Q: What does DFT (LDA) give for rock-salt quicklime (+1.6% uniaxial deformation along [111], cell otherwise fixed)?
A: The electron band mass is 0.55 m_0.
As measured, unstrained CaO (phase not stated) has an electron mass of 0.68 m_e (700 to 800 K, polaron, Hall mobility).

Q: What does DFT-r2SCAN give for Mg3Sc (Fm-3m, cubic)?
A: The magnetic moment is 0.00 Bohr magnetons per atom.

Task: estimate the DFT-r2SCAN result for MnSrGe (P4/nmm, tetragonal) (without spin polarization).
Answer: volumetric mass density 4.97 g/cm^3, cohesive energy (E_coh) 2.97 eV per atom and density of states at the Fermi level 1.361 per eV per atom

Q: What does DFT-PBEsol give for hcp lutetium (2 GPa)?
A: The average volume per atom is 26.5 A^3/atom.
Experimentally, Lu (P63/mmc) at ambient pressure has a volume of 29.50 Å³/atom (diffraction).

Task: estimate the DFT-PBEsol result for TaMoC2 (P-3m1, trigonal) (using the MoVC2 cell parameters).
Answer: DOS within ~0.2 eV of E_F 0.508 states/eV per atom, mean carrier speed at the Fermi energy 4.277 10⁵ m/s, unscreened plasma energy averaged over polarisation directions 5.482 eV, ω_p (basal plane) 5.547 eV, c-axis unscreened plasma energy 5.350 eV and mean ρ_0 × λ over crystal directions 7.952 10⁻¹⁶ Ω m²

Task: estimate the r2SCAN+rVV10 result for 3R-MoSe2 (R3m).
Answer: volumetric mass density 6.81 g/cm^3, decomposition energy (negative if stable) -240 meV per atom and cohesive energy (E_coh) 4.56 eV per atom
When MoSe2 (2H, P63/mmc) is measured, the density is 6.9 g/cm³. When MoSe2 (P63/mmc) is measured, the cohesive energy is 4.55 eV per atom (heats of formation).

Q: What does DFT-PBEsol give for zinc-blende aluminum phosphide (F-43m, cubic) (-4.5% equibiaxial strain in (001), other strain components zero)?
A: The average distance from each atom to its closest neighbor is 2.297 Å, the shortest bond length from Al to its first coordination sphere is 2.297 Å and the distance from Al to its farthest first-shell neighbor is 2.297 Å.

Q: What does G0W0 with spin-orbit coupling give for IrSeI (F-43m, cubic)?
A: The calculated band gap is 1.66 eV.